With DFT (r2SCAN), we obtain for a random alloy of Sr4Hf1.429Ti1.571O10 [I4/mmm] a heat of mixing of 4.2 meV atom⁻¹, a solid-solution interaction parameter W of 0.096 eV per shared site, a volumetric mass density of 6.10 g/cm³ and a relative excess volume V^E/V_Vegard of -0.2 %.
Calculations on largely disordered Ba3Pt on amorphous ZrO2 with 2 O/nm² between them with r2SCAN with HSE06 band edges (remark: a learned potential made the glass; doubtful) yield a p-type Schottky barrier of 4.408 eV.
Calculations on triclinic In4Sn3O12(001) contacted by fluorite-type NiSi2(110), fit 2 with r2SCAN+rVV10 with HSE06 band edges (remark: this method failed a lab check: a barrier's change between two metals on one substrate) yield an n-type Schottky barrier of -0.338 eV and a p-type Schottky barrier of 3.12 eV.
With DFT (r2SCAN), we obtain for VWCu2 [I4/mmm] a magnetization M of 0.00 Bohr magnetons per atom.
Calculations on PtNi2CuCo4 [P4mm] with EAM (force field) yield a lowest ω_opt(Γ) (< 0 if imaginary) of 62.38 1/cm.
With DFT (r2SCAN), we obtain for Ir3Tl in contact with amorphous SiO2 (remark: a learned potential made the glass) an eWF of 4.287 eV, a metal work function after separation from the dielectric of 4.153 eV and an unrelaxed work of adhesion of 0.254 J/m2.
With r2SCAN+rVV10, we obtain for CdI2 on Mo0.75W0.25Te2 an Eb of 12.5 meV Å⁻², a vertical distance between the layers of 3.89 Å and an interfacial dipole step ΔV of -0.0528 eV.
With hybrid DFT (HSE06), we obtain for a (111)-oriented BaSrAuAs surface [F-43m] (terminated by half a plane of Au, with Ba beneath, from the bulk band edges) a VBM depth below vacuum of 2.99 eV.
Calculations on SnO2 [P3221] with MACE-MPA-0 (machine-learned potential) yield an atomic volume of 19.4 Å³ per atom. In experiments on SnO2 (P42/mnm), the volume is 11.92 Å³/atom (diffraction).
Calculations on Y7SbP5 [Cmcm] with r2SCAN+rVV10 yield a mean atoms-in-molecules (AIM) basin volume for Y of 16.8 Å3, a mean atoms-in-molecules (AIM) basin volume for Sb of 44.5 Å3 and a mean atoms-in-molecules (AIM) basin volume for P of 31.0 Å3.
With r2SCAN+rVV10 with HSE06 band edges, we obtain for the CaF2(110)/Al3Sc(111) interface an n-type Schottky barrier of 3.49 eV.
Calculations on a-In0.48Ga0.36Sn0.16O1.58 with r2SCAN+rVV10 (remark: a learned potential made the glass) yield a specific mass of 6.30 g/cm³.
With DFT (PBEsol), we obtain for TmAgTe2 [P-421m] an atomic volume of 28.1 Å³ per atom.
Calculations on KCu6P2 [P4/mmm] with DFT (r2SCAN) yield a mean atoms-in-molecules (AIM) basin volume for K of 20.9 Å3, a mean atoms-in-molecules (AIM) basin volume for Cu of 12.8 Å3 and a mean atoms-in-molecules (AIM) basin volume for P of 24.7 Å3.
With DFT (r2SCAN), we obtain for BaMg2Ru2O7 [I4/mmm] a magnetization M of 0.00 Bohr magnetons per atom.
With MS0, we obtain for MnNiPtAl [F-43m] a ΔHf of -0.71 eV per atom.
With r2SCAN+rVV10 with HSE06 band edges, we obtain for interstitial H in PdSeO3 [P21/m] (in equilibrium with the phases into which the crystal would decompose) a formation energy E_f of the defect with charge +1 for a Fermi level at the top of the valence band of 0.10 eV, a formation energy E_f of the defect with charge 0 for a Fermi level at the top of the valence band of 1.26 eV and a formation energy E_f of the defect with charge -1 for a Fermi level at the top of the valence band of 3.51 eV.
Calculations on the point defect Ge_{Na} in Na8GeAs4 [Fd-3m] (48f position, fractional coordinates 0.4, 0.12, 0.12, synthesis conditions most favouring the defect) with r2SCAN with HSE06 band edges yield a formation energy E_f of the defect with charge +1 for a Fermi level at the top of the valence band of -0.21 eV and a formation energy E_f of the defect with charge 0 for a Fermi level at the top of the valence band of 0.47 eV.
With DFT (r2SCAN), we obtain for MgMoF6 [R-3] an atomic volume of 13.3 Å³ per atom.
With DFT (r2SCAN), we obtain for Sc6RhAl5 [Cmmm] an elastic stiffness constant C44 of 74.3 GPa, an elastic stiffness constant C55 of 80.1 GPa and an elastic stiffness constant C66 of 14.6 GPa.
Calculations on CsFeP4O12 [P21] with r2SCAN+U yield a magnetization M of 0.00 Bohr magnetons per atom.
Calculations on TlDyTe2 [R-3m] with hybrid DFT (HSE06) yield a σa/τ (undoped, 600 K) of 0.00081 ×10¹⁸ per Ω m s, a σa/τ (undoped, 900 K) of 0.030 ×10¹⁸ per Ω m s, an undoped electrical conductivity over relaxation time along the c axis at 600 K of 0.00084 ×10¹⁸ per Ω m s and an undoped electrical conductivity over relaxation time along the c axis at 900 K of 0.030 ×10¹⁸ per Ω m s.
Calculations on a-Hf0.4Zr0.36Al0.24O1.88 with r2SCAN with HSE06's shift (remark: a learned potential made the glass) yield a calculated Tauc-plot optical bandgap of 5.262 eV and a n(633 nm) of 2.081.
With DFT (r2SCAN), we obtain for Ni2RhPtSi2 [P4mm] an orbital-resolved DOS at EF for Ni 3d (eV⁻¹ per Ni atom) of 0.48, an orbital-resolved DOS at EF for Rh 4d (eV⁻¹ per Rh atom) of 0.42, an orbital-resolved DOS at EF for Pt 5d (eV⁻¹ per Pt atom) of 0.13 and an orbital-resolved DOS at EF for Si 3p (eV⁻¹ per Si atom) of 0.20.